Task: estimate the HSE06 hybrid DFT result for lithium gallium vanadium oxide (Li2GaVO4) [I-4] (remark: doubtful: two programs disagree under PBEsol).
Answer: max. atomic spin moment m_s 1.592 Bohr magnetons

Q: What does r2SCAN+rVV10 give for the Ba-Cu-Au compound Ba12CuAu5 [C2/m]?
A: The magnetic moment is 0.05 μ_B/atom.

Q: What does r2SCAN+SOC give for LaAgTeS [R-3m]?
A: The intrinsic Seebeck coefficient along the c axis at 900 K is -833 μV/K.

Task: estimate the r2SCAN+D3(BJ) result for C16H6S6 [C2/c] (under an applied pressure of 0.5 GPa).
Answer: cell volume per atom 12.1 Å^3/atom
Experiment gives C16H6S6 (C2/c) at ambient pressure a volume of 12.73 Å³/atom (160 K, diffraction).

Task: estimate the r2SCAN meta-GGA result for Hf4VN4 [I4/m].
Answer: abs(m_spin) on V (SOC) 1.31 Bohr magnetons and total spin moment (SOC included) 1.16 μB per formula unit

Q: What does r2SCAN+rVV10 give for cesium praseodymium actinium selenide (Cs3PrAc2Se6) [C2/m]?
A: The m_e* (DOS) is 1.2 m₀, the conduction-band effective DOS at 300 K is 3.3e+19 per cm³, the energy separation to the next conduction band is 0.32 eV, the effective hole mass is 1.3 m₀, the density-of-states mass m_d* for holes is 2.3 m₀ and the valence band effective density of states N_v at 300 K is 8.9e+19 per cm³.

Q: What does PBEsol+SOC give for the Ta-Rh-Al compound TaRh3Al2 [P4/mmm]?
A: The TCR at 300 K is 0.35 % per K, the 77 K resistivity is 1.6 μΩ cm, the resistivity of a 8 nm nanowire along the most favorable of the three axes at 300 K is 22 μΩ cm, the electronic mean free path λ at T = 300 K weighted by contribution to the current is 19 nm, the Drude relaxation time at 300 K is 20 fs and the κ_el at 300 K from the Wiedemann–Franz relation is 84 W/m·K.

Q: What does r2SCAN meta-GGA give for FrCa2Ta3O10 [P4/mmm]?
A: The CBM effective mass is 0.45 m₀.

Q: What does MACE-MPA-0 (machine-learned potential) give for scandium copper silver oxide (Sc2CuAgO4) [P-6m2]?
A: The shear modulus (VRH average) is 36.45 GPa, the Young's modulus E in the Hill approximation is 99.58 GPa, the elastic modulus C11 is 192.6 GPa, the elastic modulus C12 is 65.19 GPa, the elastic modulus C13 is 80.14 GPa and the elastic modulus C33 is 311.1 GPa.

Q: What does r2SCAN meta-GGA give for sodium tantalum oxide (NaTa3O8) [Ibam]?
A: The shear modulus G is 87.8 GPa, the Young's modulus (Y) is 232 GPa, the Poisson's ratio is 0.32, the mass per unit volume is 8.70 g cm⁻³, the K is 213 GPa and the elastic anisotropy (universal index) is 1.2.

Q: What does r2SCAN+U give for barium chromium tantalum oxide (Ba2CrTaO6) [Fm-3m]?
A: The minimum tantalum–oxygen bond distance d_min is 2.00 Å, the minimum chromium–oxygen bond distance d_min is 2.03 Å and the minimum barium–oxygen bond distance d_min is 2.85 Å.

Q: What does r2SCAN, with independent particles give for titanium niobium aluminum carbide (TiNbAlC) [P-3m1]?
A: The imaginary refractive index k of the film at 365 nm is 2.41 and the n (film, λ = 365 nm) is 3.14.

Q: What does r2SCAN+rVV10 give for mercury hafnium chloride (HgHfCl6) [R-3]?
A: The m_e* (DOS) is 1.7 m₀, the conduction-band effective DOS at 300 K is 5.7e+19 per cm³, the energy separation to the next conduction band is 1.77 eV, the effective hole mass is 2.6 m₀, the density-of-states mass m_d* for holes is 7.1 m₀ and the valence band effective density of states N_v at 300 K is 4.8e+20 per cm³.

Task: estimate the r2SCAN meta-GGA result for the Eu-Au compound Eu7Au3 [P63mc].
Answer: ⟨V_Bader⟩(Eu) 29.5 Å3 and ⟨V_Bader⟩(Au) 41.0 Å3

Task: estimate the r2SCAN+U result for barium tin vanadium fluoride (BaSnVF6) [P1].
Answer: E_hull 107 meV/atom, mass per unit volume 5.08 g cm⁻³ and spin-orbit-corrected formation energy per atom -3.158 eV atom⁻¹

Task: estimate the PBEsol+DMFT result for hafnium titanium vanadium selenide (Hf2TiV2Se10) [P-3m1].
Answer: maximum long-time d-shell magnetic moment in the paramagnetic phase 1.151 Bohr magnetons, largest equal-time local magnetic moment of any d shell 2.066 Bohr magnetons and quasiparticle mass enhancement 1/Z 2.042